Computed values

When Ge<sub>2</sub>Mn [I4/mcm] is calculated with PBEsol+DMFT, the calculated bandgap energy is 0.00 eV.

We ran vdW-DF-C09 on Hf<sub>2</sub>O<sub>5</sub>Sc<sub>2</sub>Se<sub>2</sub> [I4/mmm] and found that its calculated bandgap energy is 1.41 eV.

When As<sub>3</sub>Ge<sub>3</sub>K [Pnma] is calculated with HSE06, the calculated bandgap energy is 1.12 eV.

We ran HSE06 on Ga<sub>3</sub>N<sub>4</sub>Sc [Cm] and found that its calculated bandgap energy is 3.39 eV.

We ran HSE06 on Co<sub>4</sub>GeSi [P4/mmm] and found that its calculated bandgap energy is 0.00 eV.

When Ag<sub>14</sub>AuPt [Amm2] is calculated with r2SCAN, the calculated bandgap energy is 0.00 eV.

We ran r2SCAN on celestine (strontium sulfate) and found that its calculated bandgap energy is 6.98 eV.

When potassium hexafluorophosphate [R-3] ([0001], [11-20] shear strain component = +5.4%) is calculated with GLLB-SC, the calculated bandgap energy is 13.01 eV.

When Magnéli phase O<sub>17</sub>Ti<sub>9</sub> is calculated with r2SCAN, the calculated bandgap energy is 0.00 eV.

When the (100) surface of Rh2PtIn [I4/mmm] (8.0 Å film) is calculated with r2SCAN+SOC, the calculated bandgap energy is 0.00 eV.

We ran HSE06 on Ba2Fe3O8 [P-1] and found that its calculated bandgap energy is 2.15 eV.

When Cd<sub>3</sub>SSe<sub>2</sub> [Immm] is calculated with HSE06, the calculated bandgap energy is 0.42 eV.

We ran PBEsol on Hf<sub>3</sub>Y<sub>4</sub> [I4/mmm] and found that its calculated bandgap energy is 0.00 eV.

When Al<sub>2</sub>CaMg<sub>3</sub> [C2/m] is calculated with r2SCAN, the calculated bandgap energy is 0.00 eV.

When β-silver bismuth selenide (at 3 GPa) is calculated with MN12-L, the calculated bandgap energy is 0.49 eV. As measured, AgBiSe2 (P-3m1) at ambient pressure has a band gap of 0.6 eV (at an unstated temperature).

We ran PBEsol on CoNiB [Aem2] (-1.5% biaxial strain in the (100) plane) and found that its calculated bandgap energy is 0.00 eV.